Formula; Symmetry; Functional; K_0 [GPa]; experiment
Pb2IrLiO6; R3, #146; DFT-PBEsol; 64; -
W3P2N; R32, #155; DFT-PBEsol; 284; -
Ir4La3P4; Immm, #71; DFT (r2SCAN); 150; -
Al6CdCu2Fe5Mg2; P4/mmm, #123; r2SCAN+rVV10; 90; -
In2Cu4TiSc; P4/mmm, #123; PET-OMat-S (machine-learned potential); 103; -
In3Pt2TiY2; Amm2, #38; DFT (r2SCAN); 97; -
NiCu2AsS4; I-42m, #121; DFT (r2SCAN); 78; -
InPd2Hf2Sb; I-42d, #122; DFT (r2SCAN); 131; -
BaLaGa2O6; Fm-3m; SevenNet-l3i5 (machine-learned potential); 153; -
In4AuPt3Mg4Li4; P-43m, #215; DFT-PBEsol; 88; -
VAs2O4; P42/mbc, #135; r2SCAN+U; 70; -
Ni3As; I-4; DFT-PBEsol; 198; -
Ga2GeTe; I-42d, #122; DFT-PBEsol; 51; -
ThNF; R-3m; DFT (r2SCAN); 147; -
Sr3AlO4F; I4/mcm; DFT (r2SCAN); 100; -
VGa2O4; Imma, #74; r2SCAN+U; 200; -
In2Co2O7; I41/amd, #141; r2SCAN+U; 222; -
Hg5CsCl11; C2/m, #12; r2SCAN+rVV10; 16; -
Ba4MgTiNb2O12; R-3m; DFT (r2SCAN); 151; -
NpYRb2O6; Fm-3m, #225; DFT (r2SCAN); 113; -
zinc metavanadate; Pbcn, #60; DFT (r2SCAN); 161; ZnV2O6 (monoclinic ambient phase, C2/m): bulk modulus 129 GPa (300 K, high-pressure synchrotron powder XRD)
MoVZrN3; I4mm, #107; MACE-MPA-0 (machine-learned potential); 261; -
Ga2GeO5; Pnnm; DFT (r2SCAN); 132; -
MgCu5Zn4; P4/mmm; DFT (r2SCAN); 117; -
AgBi2RuO6; R3; DFT (r2SCAN); 85; -
RhMgCaGe2; I-4m2, #119; DFT (r2SCAN); 84; -
Ba3Br4Cl2; P1, #1; r2SCAN+rVV10; 34; -
LiCsSe; P4/nmm, #129; PET-OMat-S (machine-learned potential); 17; -
BeCN2; Cm, #8; r2SCAN+rVV10; 120; -
Al8PdSc2; P4/mmm, #123; DFT (r2SCAN); 100; -
Ca4Pt3Ag; R-3m; DFT (r2SCAN); 68; -
LaInGeS4; P21; r2SCAN+rVV10; 22; -